DFT results

VAgRb₂S₄ (Fddd) (on the r2SCAN+rVV10 structure) was studied in G0W0 and the Bethe-Salpeter equation, for the lowest exciton, which may be dark or indirect (remark: estimated for the indirect exciton, with the direct one at 1.78 eV), where its calculated optical energy gap equals 1.69 eV.
BaZnOS (Cmcm) (on the r2SCAN structure) was studied in G0W0 and the Wannier-Mott model, for the lowest exciton, which may be dark or indirect (remark: estimated for the indirect exciton, with the direct one at 4.07 eV, and with the binding by the Wannier–Mott model), where its calculated optical energy gap equals 3.86 eV. In experiments on it, the band gap is 3.9 eV (powder, diffuse reflectance).
Cs2ZnGe3Te8 (P212121) (on the r2SCAN+rVV10 structure) was studied in G0W0 and the Wannier-Mott model, for the lowest exciton, which may be dark or indirect (remark: with the binding by the Wannier–Mott model), where its calculated optical energy gap equals 1.36 eV. Experimentally, Cs2ZnGe3Te8 (P212121) has a band gap of 1.07 eV (orthorhombic).